Task: estimate the r2SCAN+rVV10 result for P-3m1 Ge2Sb2Te5(0001) on R-3m KPrS2(0001).
Answer: work of separation 0.231 J/m², shortest distance across 3.65 Å and interface dipole 1.53 eV

Q: What does r2SCAN+U+rVV10 give for FePCl8 (Pbcm)?
A: The field gradient Vzz (Fe) is -1.15 ×10²¹ V/m², the field gradient's asymmetry (Fe) is 0.78, the field gradient Vzz (P) is 0.21 ×10²¹ V/m² and the field gradient's asymmetry (P) is 0.26.

Task: estimate the DFT-PBEsol result for a (010) thin film of La2AgSi (~9 Å thick, indexed on the ordered crystal's axes, outermost Ag replaced by Au).
Answer: work function 2.94 eV

Task: estimate the PET-MAD-S 1.6 (machine-learned potential) result for Pb7S5Se2 (C2/m).
Answer: shear modulus (Hill average) 25.74 GPa, Young's modulus (Hill average) 66.56 GPa, Poisson's ratio (Hill average) 0.293, longitudinal speed of sound in a polycrystal 3.397 km/s, transverse speed of sound in a polycrystal 1.839 km/s and elastic Debye temperature 202.2 K

Q: What does optB86b-vdW give for ilmenite AgSbO3 (R-3)?
A: The formation energy is -1.05 eV/atom.

Q: What does DFT-r2SCAN give for P_Si-B_Si in zircon-type hafnium orthosilicate?
A: The binding energy (positive if they attract) (B_Si(+1) + P_Si(+1) → B_Si–P_Si(+2)) is -0.24 eV, the binding energy (positive if they attract) (B_Si(0) + P_Si(+1) → B_Si–P_Si(+1)) is 0.01 eV, the binding energy (positive if they attract) (B_Si(-1) + P_Si(+1) → B_Si–P_Si(0)) is 0.27 eV and the binding energy (positive if they attract) (B_Si(-1) + P_Si(-1) → B_Si–P_Si(-2)) is -0.22 eV.

Task: estimate the DFT-r2SCAN result for MnPd14Te (Amm2).
Answer: mean Bader basin volume (Mn) 10.7 Å³, mean Bader basin volume (Pd) 15.5 Å³ and mean Bader basin volume (Te) 18.0 Å³

Q: What does DFT-r2SCAN give for ScZrAu2 (P4/mmm)?
A: The absorption of a small sphere in water (400 to 700 nm) is 25 μm²/μm³ and the absorption of a small sphere in water (700 to 1350 nm) is 6.8 μm²/μm³.

Task: estimate the a dielectric-dependent hybrid + spin-orbit coupling result for AgSbO3/LaGaO3, coherently strained to (001)-oriented LaGaO3 (remark: this method failed a lab check: barrier for electrons).
Answer: electron barrier from the first layer into the second 3.997 eV

Q: What does r2SCAN+rVV10 give for C11H16NO5P(0 0 1) surface (P21) (terminated by H over H and 2 C)?
A: The calculated gap at face is 4.39 eV.

Task: estimate the DFT-r2SCAN result for CdZnIn4O8 (R3m).
Answer: distance to the next valence band 0.00 eV

Task: estimate the r2SCAN+rVV10 result for SrSnOSe (Pnma).
Answer: field gradient Vzz (Sr) 5.87 ×10²¹ V/m², field gradient's asymmetry (Sr) 0.43, quadrupole coupling size (Sr) 43.3 MHz, highest NQR line (Sr) 7.11 MHz, field gradient Vzz (Sn) -27.4 ×10²¹ V/m² and field gradient's asymmetry (Sn) 0.09

Q: What does r2SCAN+rVV10 give for PuO2(IO3)2 (P21/c)?
A: The formation energy is -1.23 eV/atom.

Task: estimate the DFT-HSE06 result for Rb4Ca3F10 (I4/mmm).
Answer: calculated band gap 8.26 eV

Task: estimate the DFT-PBEsol result for a neutral P interstitial in In6AlPAs6 (Imm2) (28-atom cell) (remark: doubtful).
Answer: net spin moment of the cell 0.315 μB and largest spin moment on one atom 0.065 μB

Task: estimate the r2SCAN+U result for ferrosoferric oxide (C2/m).
Answer: shear modulus 62 GPa and Young's modulus 166 GPa
When Fe3O4 (Fd-3m) is measured, the shear modulus is 55.5 GPa (ultrasonic interferometry in a multi-anvil press). When Fe3O4 (magnetite, Fd-3m) is measured, the Young's modulus is 219 GPa.

Task: estimate the SCAN0 result for ordered Mg0.75Zn0.25O (Cmmm) (biaxially strained by +2.4% in the (001) plane).
Answer: calculated smallest direct gap 6.224 eV

Task: estimate the GFN1-xTB (tight binding) result for CaMgTi4O8 (Amm2).
Answer: bulk modulus 147 GPa

Task: estimate the DFT-r2SCAN result for SrAu3 (Pmmm).
Answer: resistivity times mean free path along worst axis 38.5 ×10⁻¹⁶ Ω m²

Q: What does WC give for K2TaNbO6 (Cm) (remark: doubtful)?
A: The hole mass (harmonic mean over directions) is 1.674 m_e.

Q: What does DFT-PBEsol give for InGaSc4N6 (Cm)?
A: The lowest optical phonon at the zone centre (negative if imaginary) is 24.93 cm⁻¹, the mean electronic relative permittivity is 7.349 and the long-wavelength refractive index (mean over directions) is 2.711.

Q: What does RPA@r2SCAN give for YSc2AlN4 (Pmmm)?
A: The formation energy is -1.75 eV/atom.

Task: estimate the DFT-r2SCAN result for the Mössbauer hyperfine parameters of 119Sn in Nb4SnC2P (P-6m2).
Answer: isomer shift against CaSnO3 or SnO2 (Sn) 2.00 mm/s, quadrupole splitting (Sn) 2.20 mm/s, field gradient Vzz (Sn) -26.6 ×10²¹ V/m² and field gradient's asymmetry (Sn) 0.00

Q: What does DFT-r2SCAN give for Ti2RhCu3 (Fddd)?
A: The net magnetic moment is 0.14 μB/atom.